Task: estimate the GGA-PBEsol result for HgAgAsS₃ (space group Cc, #9).
Answer: calculated bandgap 1.1 eV
Measurements on it find a band gap of 1.9 eV (powder).

Task: estimate the r²SCAN result for Pd₆KB₂ (space group P-31m, #162).
Answer: mean atomic volume 20 Å3/atom

Task: estimate the r²SCAN result for ZnBa₂TeO₆ (space group C2/m, #12).
Answer: clamped-ion dielectric permittivity ε(∞) 3.96, min ω_opt(Γ) 46 cm-1 and frequency of the highest optical mode at the Γ point (LO–TO splitting included) 743 cm-1

Q: What does r²SCAN+D4 give for BN (space group Imm2) (remark: without LO-TO splitting)?
A: The top zone-centre optical mode is 1390 cm-1.
In experiments on BN (hexagonal, AA' stacking, P63/mmc), the highest zone-centre phonon is 1366 cm⁻¹ (Raman spectroscopy).